Q: What does r²SCAN give for rhombohedral LiTaO3 [R3m]?
A: The ΔE_hull is 105 meV atom⁻¹, the atomization energy per atom is 6.45 eV atom⁻¹, the crystal density is 6.38 g/cm³ and the E_form (SOC) is -2.838 eV atom⁻¹.
Experiment gives LiTaO3 (R3c) a density of 7450 kg/m³ (single crystal, trigonal 3m). Experiment gives LiTaO3 (rhombohedral, R3c) a formation enthalpy of -1416 kJ/mol, or -2.935 eV/atom (powder, 298 K, oxide melt solution calorimetry with thermochemical cycle).

Task: estimate the r²SCAN result for orthorhombic CuGeO3 [Pbam].
Answer: ΔE_hull 33 meV atom⁻¹, atomization energy per atom 4.63 eV atom⁻¹ and crystal density 5.08 g/cm³
Experiment gives CuGeO3 (Pmma) a density of 5.1 g/cm³ (300 K).

Q: What does r2SCAN+rVV10 give for monoclinic Na3ThBr7 [Cm]?
A: The ΔE_hull is 57 meV atom⁻¹, the atomization energy per atom is 3.65 eV atom⁻¹, the crystal density is 3.90 g/cm³ and the E_form (SOC) is -1.821 eV atom⁻¹.

Q: What does r²SCAN give for Ca2EuV2O8 [R-3m]?
A: The ΔE_hull is 9 meV atom⁻¹, the atomization energy per atom is 6.04 eV atom⁻¹ and the crystal density is 4.55 g/cm³.

Q: What does r²SCAN give for tetragonal Tl4Ca3F10 [I4/mmm]?
A: The ΔE_hull is 50 meV atom⁻¹, the atomization energy per atom is 4.46 eV atom⁻¹, the crystal density is 6.04 g/cm³ and the E_form (SOC) is -3.036 eV atom⁻¹.

Q: What does r2SCAN+rVV10 give for Na2Tl2OBr2 [I4/mmm]?
A: The ΔE_hull is 85 meV atom⁻¹, the atomization energy per atom is 3.06 eV atom⁻¹, the crystal density is 5.75 g/cm³ and the E_form (SOC) is -1.196 eV atom⁻¹.

Task: estimate the r2SCAN+U result for monoclinic Cs2CdFe3F12 [C2/m].
Answer: ΔE_hull 8 meV atom⁻¹ and crystal density 4.28 g/cm³

Task: estimate the r2SCAN+rVV10 result for monoclinic Rb3CeU2S6 [C2/m].
Answer: ΔE_hull 0.0 meV atom⁻¹, atomization energy per atom 4.99 eV atom⁻¹, crystal density 5.10 g/cm³ and E_form (SOC) -1.866 eV atom⁻¹